Simulation summary

Within DFT-r2SCAN, CeRhGe$_3$ (space group No. 107) is found to have a volume dependence of the magnetic moment, ∂ln m/∂ln V of 0.61 and a modulus of hydrostatic compression of 105 GPa.
CaMnF$_4$ (space group No. 125) was studied in r2SCAN+U, where its largest magnetic moment from the spin density integrated over an atomic sphere equals 4.23 Bohr magnetons.
NaAc$_4$Co$_3$O$_{12}$ (space group No. 204) was studied in r2SCAN+U, where its ħω_p equals 1.91 eV, its r.m.s. Fermi speed equals 4.57 ×10⁵ m/s, its bulk resistivity × electron mean free path equals 69.3 ×10⁻¹⁶ Ω m² and its charge-current spin polarization P$_j$ equals 98 %.
Within DFT-r2SCAN, V4Zn5 (space group I4/mmm) is found to have an avg. Bader charge (V) of 0.42 e and an avg. Bader charge (Zn) of -0.34 e.
Zn2TiO4 (space group P4322) was studied in DFT-r2SCAN, where its axial thermal expansivity (1/a)(da/dT) at room temperature equals 8.2 10⁻⁶/K, its α$_b$ (300 K) equals 8.2 10⁻⁶/K and its α$_c$(300 K) equals 9.4 10⁻⁶/K. In the lab, Zn2TiO4 (alloy, Fd-3m) shows a linear thermal expansion coefficient of 11.7 10⁻⁶/K (293 to 1298 K, high-temperature powder XRD).
Mg$_3$HfZr (space group No. 186) was studied in DFT-r2SCAN, where its Zr NQCC (absolute value) equals 3.41 MHz and its highest ν$_{NQR}$(Zr) equals 1.02 MHz.
Ti4MnCo (space group P4/mmm) was studied in DFT-r2SCAN, where its bulk modulus B$_0$ equals 111 GPa.
Within r2SCAN+rVV10, KMnBi (space group No. 129) is found to have a K root mean square displacement (1D RMSD) at 298 K of 0.142 Å, a Mn root mean square displacement (1D RMSD) at 298 K of 0.122 Å and a Bi root mean square displacement (1D RMSD) at 298 K of 0.115 Å.
Within r2SCAN+rVV10 with HSE06 band edges, Ga vacancy in Ga7AlSb8 (space group F-43m) (site 4a at 0 0 0, in the growth that favours it most) is found to have an E$_f$(q = 0, E$_F$ = E$_{VBM}$) of 1.97 eV, an E$_f$(q = -1, E$_F$ = E$_{VBM}$) of 1.99 eV and an E$_f$(q = -3, E$_F$ = E$_{VBM}$) of 3.09 eV.
Within r2SCAN+rVV10, the tetragonal Ba$_2$CaWO$_6$(110)/cubic PbS(100) interface is found to have an interface separation energy of 1.06 J/m2, a shortest film–substrate distance of 2.33 Å and an interfacial dipole energy of -2.12 eV.
PtAgIn$_6$ (space group No. 187) was studied in PET-OMAD-S (machine-learned potential), where its lowest zone-centre optic mode frequency (negative when imaginary) equals -53.60 cm⁻¹.
Within DFT-r2SCAN, LaPdZn6 (space group P4/mmm) is found to have an absorption cross section per unit volume of a small sphere in water from 400 to 700 nm of 19 μm²/μm³ and an absorption cross section per unit volume of a small sphere in water from 700 to 1350 nm of 3.1 μm²/μm³.
Ba$_2$Bi$_2$CuZnF$_{14}$ (space group No. 15) was studied in r2SCAN+U, where its n(Cu 3d) per atom summed over filled states equals 9.1, its band center ε_3d − E$_{VBM}$ of occupied Cu states equals -2.68 eV, its n(Zn 3d) per atom summed over filled states equals 9.9, its band center ε_3d − E$_{VBM}$ of occupied Zn states equals -3.56 eV, its n(F 2p) per atom summed over filled states equals 5.7 and its band center ε_2p − E$_{VBM}$ of occupied F states equals -2.56 eV.
Within DFT-r2SCAN, Sc$_4$NiRh$_2$ (space group No. 166) is found to have an interband part of Im ε(ω) at a photon energy of 3 eV of 10 and an interband part of Im ε(ω) at a photon energy of 5 eV of 8.9.
Ba$_2$InReO$_6$ (space group No. 225) was studied in DFT-r2SCAN, where its ħω_p equals 1.66 eV, its r.m.s. Fermi speed equals 1.85 ×10⁵ m/s, its bulk resistivity × electron mean free path equals 34.2 ×10⁻¹⁶ Ω m² and its charge-current spin polarization P$_j$ equals 100 %.
Within r2SCAN with HSE06 band edges, a Li-for-Sr substitution in Ba$_2$SrO$_3$ (space group No. 71) (under the most favorable growth conditions for the defect) is found to have an E$_f$(q = +1, E$_F$ = E$_{VBM}$) of 1.45 eV, an E$_f$(q = 0, E$_F$ = E$_{VBM}$) of 1.72 eV and an E$_f$(q = -1, E$_F$ = E$_{VBM}$) of 2.24 eV.
Sr$_2$RhAu (space group No. 38) was studied in DFT-r2SCAN, where its N(E$_F$) with SOC equals 0.25 per eV per atom.
A K-for-Ba substitution in BaGa$_2$Si$_2$O$_8$ (space group No. 15) (under the most favorable growth conditions for the defect) was studied in r2SCAN with HSE06 band edges (remark: further charges may be stable), where its E$_f$(q = 0, E$_F$ = E$_{VBM}$) equals 1.83 eV and its E$_f$(q = -1, E$_F$ = E$_{VBM}$) equals 3.42 eV.
Pt2TeSe3 (space group C2/m) was studied in r2SCAN+rVV10, where its bulk modulus B$_0$ equals 37 GPa.
LiIn$_2$SbS$_2$ (space group No. 119) was studied in DFT-r2SCAN (remark: doubtful), where its orientationally averaged effective hole mass (harmonic average) equals 0.193 m_0.
Within DFT-r2SCAN, Pd$_2$TeSe$_2$ (space group No. 11) is found to have a 450 nm reflectance of 50 %, a 550 nm reflectance of 56 %, a 633 nm reflectance of 59 % and a 650 nm reflectance of 59 %.
ZnMnGa4S8 (space group C2) was studied in DFT-r2SCAN, where its magnetic moment equals 0.00 μB/atom.
Y$_4$SiSe$_3$ (space group No. 221) was studied in DFT-r2SCAN, where its partial DOS of Y 4d states at E$_F$ per eV and Y atom equals 0.51, its partial DOS of Si 3p states at E$_F$ per eV and Si atom equals 0.13 and its partial DOS of Se 4p states at E$_F$ per eV and Se atom equals 0.062.
La$_2$Rh$_3$InAs$_4$ (space group No. 115) was studied in DFT-r2SCAN, where its interband part of Im ε(ω) at a photon energy of 3 eV equals 14 and its interband part of Im ε(ω) at a photon energy of 5 eV equals 8.8.